DFT results

Formula; Space group; Case; Method; Remark; Result; observed
monoclinic Np₂AcK₃Te₆; C2/m, monoclinic; -; HSE06 hybrid DFT; -; calculated lowest direct bandgap 2.09 eV; -
cubic BaS; Pm3̄m, cubic; -; DFT (PBEsol); -; V/N 27.0 Å3/atom; BaS (Fm-3m): volume = 32.58 Å³/atom (diffraction)
orthorhombic LiClO₄; Pnma, orthorhombic; -; HSEsol; -; E_form -0.66 eV atom⁻¹; formation enthalpy = -92 kcal/mol, or -0.665 eV/atom
αII-VO₅P; -; 300 K; r2SCAN+rVV10; -; "median heat-carrier speed in the least thermally conductive direction 1.9 km/s; median τph (heat carriers, lowest-κ direction) 13 ps"; -
trigonal Ga₂CdAu₂La; P3̄m1, trigonal; uniaxially strained by +3% along [0001], zero transverse strain; r2SCAN meta-GGA; -; "electronic DOS in a window of about ±0.2 eV centered on the Fermi energy 0.474 states/eV per atom; σ_uniaxial (tensile > 0) 2.780 GPa"; -
orthorhombic YSi(010) on top of ε-GaSe(0001); -; -; r2SCAN+rVV10 with HSE06 band edges; this method failed a lab check: a barrier's change between two metals on one substrate; "Schottky barrier to the conduction band 0.45 eV; Schottky barrier to the valence band 1.33 eV"; -
trigonal MnHf₂Ba₃O₉; P3̄m1, trigonal; neutral vacant O site (Va_O) (next to 1 Hf and 1 Mn), 30-atom supercell; r2SCAN meta-GGA; -; "net spin magnetic moment per cell 8 μ_B; highest spin moment of any atom 3.382 μ_B"; -
monoclinic Cs₃GeTe₃; C2/c, monoclinic; -; r2SCAN meta-GGA; -; "ρ_calc 4.38 g/cc; E_hull (compound itself excluded from the hull) -65 meV/atom; atomisation energy per atom 2.83 eV atom⁻¹"; -
α-Al₂O₃; -; Mg–Cu defect pair (Mg_Al–Cuᵢ); PBE0; "the host may rearrange around Mg_Al–Cu_i(-2); Mg_Al–Cu_i can rearrange into a lower defect; the host may rearrange around Cu_i(-1)"; association energy for (Mg_Al–Cuᵢ)′′ formed from Mg_Al′ + Cuᵢ′ (positive = bound) -0.08 eV; -
orthorhombic RuOF₃; P2₁2₁2₁, orthorhombic; 600 K; r2SCAN meta-GGA; -; "phonon frequency below which 50% of the heat is carried 56 cm^-1; phonon frequency below which 90% of the heat is carried 274 cm^-1"; -
Tl2RuBr6; C2/m; -; r2SCAN+rVV10; -; "me* (DOS) 3.5 m₀; NC (300 K) 1.7e+20 cm^-3; spacing of the two lowest conduction bands in the spin channel of the CBM 0.00 eV; hole eff. mass 2.6 m₀; DOS effective mass m*_DOS (holes) 3.5 m₀; NV (300 K) 1.6e+20 cm^-3"; -
tetragonal FeCuTlSe₂; I4̄m2, tetragonal; -; r2SCAN meta-GGA; -; "me* (DOS) 2.6 m₀; NC (300 K) 1.1e+20 cm^-3; spacing of the two lowest conduction bands in the spin channel of the CBM 0.28 eV; hole eff. mass 1.7 m₀; DOS effective mass m*_DOS (holes) 1.8 m₀; NV (300 K) 6.1e+19 cm^-3"; -